| Crystal | Space group | Case | Theory | Emission energy E$_{em}$ of Mn²⁺ [eV] |
|---|---|---|---|---|
| Zn$_5$SbO$_7$F | #198 | ion: Mn2+ | a hybrid's calculation of manganese's light (HSE06 ΔSCF on r2SCAN+U's structure, scaled to measurement) | 2.45 |